Simulation summary

* ZnCaSrSbP [Cmc2₁], temp. 600 K: r2SCAN+rVV10 lattice contribution to the thermal conductivity along a within one grain of size 100 nm 1.1 W m-1 K-1, intragrain lattice thermal conductivity along b for a grain size of 100 nm 0.52 W m-1 K-1, lattice thermal conductivity κ_L of an individual 100 nm crystallite along the c axis 0.63 W m-1 K-1
* Hf2Zr13 [P-1]: DFT (r2SCAN) N(E_F) 0.83 per eV per atom
* V5W3 [Cmmm]: PET-MAD-S 1.6 (machine-learned potential) lowest zone-center optical phonon frequency (negative if imaginary) 127.4 cm^-1
* Ti3O3N2 [Cmcm], interstitial O: r2SCAN with HSE06 band edges (remark: further charges may be stable) number of singly occupied orbitals in the +4 charge state 0.00, number of singly occupied orbitals in the +2 charge state 2, number of singly occupied orbitals in the 0 charge state 0.00, number of singly occupied orbitals in the -2 charge state 0.00
* TaU₃Cs₂O₁₂ [C2/m]: r2SCAN+U bulk modulus divided by modulus of rigidity 1.69, longitudinal wave speed c_L 4.73 km s⁻¹, speed of sound (transverse waves) 2.72 km s⁻¹, mean sound velocity v_m 3.02 km s⁻¹, Debye temperature T_D 340 K, minimum lattice contribution to the thermal conductivity 0.81 W m-1 K-1
* BiNiSc₂ [Amm2]: r2SCAN-L atomic volume 21.2 Å³ per atom
* PbSn2S2Se [Cmc21]: hybrid DFT (HSE06) atomic volume 28.1 Å³ per atom
* CuSiAsSe [R3m]: SevenNet-0 (machine-learned potential) modulus of rigidity (Hill average) 14.52 GPa, Young's modulus (Voigt–Reuss–Hill average) 40.49 GPa, single-crystal elastic constant C11 87.72 GPa, single-crystal elastic constant C12 55.25 GPa, single-crystal elastic constant C13 47.89 GPa, single-crystal elastic constant C33 94.96 GPa
* RuCdAc₂O₆ [P2₁/c]: DFT (r2SCAN) heat of formation -2.49 eV per atom
* Ca₂NaSbO [P4/mmm]: DFT (r2SCAN) heat of formation -1.84 eV per atom
* Al₆Ag₂NiMo [Amm2], at 6 GPa: DFT (PBEsol) calculated electronic band gap 0.00 eV
* SrCaZnSbAs [Cmc21]: r2SCAN+rVV10 conduction-band effective mass 0.33 m_e
* V₆O₇F₅ [P1]: r2SCAN+U shifted to the HSE06 gap calculated absorption onset relative to the band gap 0.08 eV, direct absorption edge (α = 10 μm⁻¹) 1.49 eV, optical absorption coefficient for vertical transitions at a wavelength of 589 nm 25 per μm, maximum theoretical PV efficiency for a 0.5-micrometer-thick absorber (direct absorption only) 30.4 %
* Tl2TeS4 [C2/m]: PBEsol+D3(BJ) directionally averaged hole effective mass (harmonic mean) 0.484 m_e
* FeMnLiO₄ [Imma]: r2SCAN+U average self-force constant of Li 67 N/m, average self-force constant of Mn 443 N/m, average self-force constant of Fe 254 N/m, average self-force constant of O 217 N/m
* NbW5Mo4 [P4/mmm], (110) surface, 6.7 Å film: HISS density of states N(E) averaged over approximately E_F ± 0.2 eV 0.699 states/eV per atom
* Ti₄CdCu₃O₁₂ [Im3̄]: DFT (r2SCAN) atomic volume 10.1 Å³ per atom [measured: volume 10.09 Å³/atom (diffraction)]
* BeCd2SeTe2 [P3m1]: PET-OMAD-S (machine-learned potential) lowest zone-center optical phonon frequency (negative if imaginary) 26.71 cm^-1
* alpha-Al₈Cr₅: DFT (r2SCAN) Im ε_inter at ħω = 0.5 eV 69, Im ε_inter at ħω = 0.75 eV 59, Im ε_inter at ħω = 1 eV 48, Im ε_inter at ħω = 1.25 eV 39, Im ε_inter at ħω = 1.5 eV 29, Im ε_inter at ħω = 2 eV 25
* Ca(OH)Cl·4H₂O [P1̄]: r2SCAN+rVV10 effective mass of electrons at an angle of 20° to [101] 0.47 m_e, effective mass of electrons at an angle of 6° to [101̄] 0.50 m_e, electron effective mass at 7° from the normal to the ac plane 0.58 m_e
* Cd₂GeP₄ [Pnma], temp. 300 K: DFT (r2SCAN) lattice contribution to the thermal conductivity along a within one grain of size 100 nm 1.4 W m-1 K-1, intragrain lattice thermal conductivity along b for a grain size of 100 nm 4.0 W m-1 K-1, lattice thermal conductivity κ_L of an individual 100 nm crystallite along the c axis 2.0 W m-1 K-1
* CeCoGe [P4/nmm]: DFT (r2SCAN) Ce 5d PDOS at E_F (states/eV/Ce atom) 0.60, Ce 4f PDOS at E_F (states/eV/Ce atom) 1.75, Co 3d PDOS at E_F (states/eV/Co atom) 0.76, Ge 4s PDOS at E_F (states/eV/Ge atom) 0.008, Ge 4p PDOS at E_F (states/eV/Ge atom) 0.41
* BaAgZnAs2 [I-4m2]: DFT (r2SCAN) atomic volume 23.4 Å³ per atom
* CsAsF6 [R-3]: DFT (r2SCAN) √⟨u_c²⟩ of Cs at 298 K 0.212 angstrom, u_rms of Cs perpendicular to c at 298 K 0.166 angstrom, √⟨u_c²⟩ of As at 298 K 0.206 angstrom, u_rms of As perpendicular to c at 298 K 0.140 angstrom, √⟨u_c²⟩ of F at 298 K 0.250 angstrom, u_rms of F perpendicular to c at 298 K 0.197 angstrom
* In₂CaP₂ [R3̄m]: r2SCAN with spin–orbit coupling (remark: The undoped crystal's own electrons and holes change the coefficient by 10 μV/K or more up to 10¹⁸ per cm³ at 900 K, and the second set's often at heavier doping and lower temperature too. Those values hang on the gap, and on giving electrons and holes the same relaxation time. r2SCAN usually makes a gap too narrow. HSE06 gives these bands a gap of 1.12 eV) intrinsic electrical conductivity divided by the relaxation time at 600 K 0.0016 ×10¹⁸ per Ω m s, intrinsic electrical conductivity divided by the relaxation time at 900 K 0.045 ×10¹⁸ per Ω m s
* ZnNaHP₂O₇ [P1̄]: r2SCAN shifted to the HSE06 gap direct absorption edge (α = 1 μm⁻¹) 7.45 eV, calculated absorption onset relative to the band gap 0.64 eV, direct absorption edge (α = 10 μm⁻¹) 8.41 eV, optical absorption coefficient for vertical transitions at a wavelength of 589 nm 0.00 per μm, maximum theoretical PV efficiency for a 0.5-micrometer-thick absorber (direct absorption only) 0.0 %
* hexagonal molybdenum ditelluride, substitutional I impurity at the Te site: r2SCAN+rVV10 with HSE06 band edges E(+/0) - E_VBM 0.95 eV, E_CBM - E(+/0) 0.23 eV
* K3(SeO4)F [I4/mcm]: DFT (r2SCAN) basal-plane hole effective mass 3.1 m_e, effective hole mass along the crystallographic c axis 7.3 m_e
* amorphous Si58La24Al18 oxide: a learned potential density ρ 3.378 g cm⁻³, number density of atoms 68.326 atoms/nm³, ⟨CN_cation⟩ 4.740
* InZnPS [R3m], substitutional Al impurity at the Zn site, in the growth limit that most favours this defect: r2SCAN with HSE06 band edges formation energy with the Fermi level at midgap 0.10 eV
* Cu₂BaF₈ [C2]: DFT (r2SCAN) distance between the nearest copper and fluorine atoms 1.75 angstrom, distance between the nearest barium and fluorine atoms 2.61 angstrom
* MgHgS2 [P3m1], +2.25% uniaxial strain along [1-100]: DFT (PBEsol) lowest zone-center optical phonon frequency (negative if imaginary) 23.14 cm^-1